At the r2SCAN level, AlCoLu in Pnma shows a V/N of 16.6 A^3/atom.
According to r2SCAN, Ga₉Ir₂Np₃ in I4/mmm has a V/N of 19.2 A^3/atom.
At the r2SCAN+rVV10 level, Tl-1201 (CuO₅Sr₂Tl) in P4/mmm shows a V/N of 13.4 A^3/atom.
According to HSE06+D3, GaSe₃Y in Cmc2₁ has a V/N of 26.2 A^3/atom.
According to PBE, AgAl₂Ti in I-4m2 has a V/N of 16.5 A^3/atom.
According to r2SCAN, LiSn in I4₁/amd has a V/N of 21.1 A^3/atom. Experiment gives LiSn (P2/m) a volume of 20.53 Å³/atom (diffraction).
At the vdW-DF level, CoRuSi₂ in P4/mmm shows a V/N of 12.3 A^3/atom.
At the PBE+D3(BJ) level, epsilon-GaTe in P-6m2 shows a V/N of 29.8 A^3/atom. Experimentally, GaTe (C2/m) has a volume of 29.94 Å³/atom (diffraction).
According to r2SCAN+rVV10, Ga₅Yb in I4/mmm has a V/N of 19.0 A^3/atom.
According to r2SCAN, OsPTa in Pnma has a V/N of 14.2 A^3/atom.
At the PBEsol level, As₂BaO₁₁Ta₂ in R32 shows a V/N of 14.6 A^3/atom.
According to r2SCAN+rVV10, EuFMnSb in P4/nmm has a V/N of 20.9 A^3/atom. Measurements on it find a volume of 21.93 Å³/atom (293 K, diffraction).
According to r2SCAN, BiCaLi in Pnma has a V/N of 26.0 A^3/atom.
At the PBEsol level, AlGaN₂ in P3m1 shows a V/N of 10.9 A^3/atom.
At the r2SCAN+U+rVV10 level, Ba₂O₄V in I4/mmm shows a V/N of 15.0 A^3/atom.
At the PET-OMAD-S (machine-learned potential) level, RuSe2 in Pnnm shows a V/N of 17.9 A^3/atom. Experimentally, RuSe2 (Pa-3) has a volume of 17.42 Å³/atom (diffraction).
According to r2SCAN, FeB-type titanium monosilicide in Pnma has a V/N of 14.7 A^3/atom.
At the r2SCAN level, C₂VZr in R-3m shows a V/N of 10.9 A^3/atom.
According to PBEsol, Al₂Ru₂Sc in I4/mmm has a V/N of 14.7 A^3/atom.
At the r2SCAN level, RuSi4P4 in P1 shows a V/N of 17.5 A^3/atom.
At the r2SCAN+rVV10 level, zirconium nitride fluoride in P4/nmm shows a V/N of 13.1 A^3/atom.
According to PBE, In₃Rh in Pm-3m has a V/N of 20.9 A^3/atom.
At the CHGNet 0.3.0 (machine-learned potential) level, tetragonal titanium hydride (at 7.5 GPa) (remark: doubtful: it relaxed to a cell whose proportions differ from the given one's by over 8%) shows a V/N of 6.9 A^3/atom. In experiments on TiH2 (I4/mmm) at ambient pressure, the volume is 7.25 Å³/atom (diffraction).
At the r2SCAN level, antifluorite K2O in Fm-3m shows a V/N of 21.6 A^3/atom. Experiment gives it a volume of 22.22 Å³/atom (diffraction).
At the r2SCAN level, B₂CrRe₃ in Pmc2₁ shows a V/N of 11.0 A^3/atom.
According to PBE, U2CN in I41/amd has a V/N of 14.8 A^3/atom.
At the LDA level, zinc-blende BP in F-43m shows a V/N of 11.4 A^3/atom. Measurements on BP (F-43m) find a volume of 11.68 Å³/atom (diffraction).
According to r2SCAN, Hf₂N₃Ta in P-6m2 has a V/N of 11.5 A^3/atom.
At the PBEsol level, NiSc in Pm-3m shows a V/N of 15.2 A^3/atom. Measurements on NiSc (Pm-3m) find a volume of 15.94 Å³/atom (diffraction).
At the PBEsol level, fluorite-type PtSn2 in Fm-3m (-1.5% uniaxial strain along [111]) shows a V/N of 22.3 A^3/atom. Measurements on unstrained PtSn2 (Fm-3m) find a volume of 22.25 Å³/atom (diffraction).
According to r2SCAN+rVV10, NaGeI3 in R3c has a V/N of 36.3 A^3/atom.
At the PBEsol level, B₂PdW₂ in Immm shows a V/N of 11.2 A^3/atom.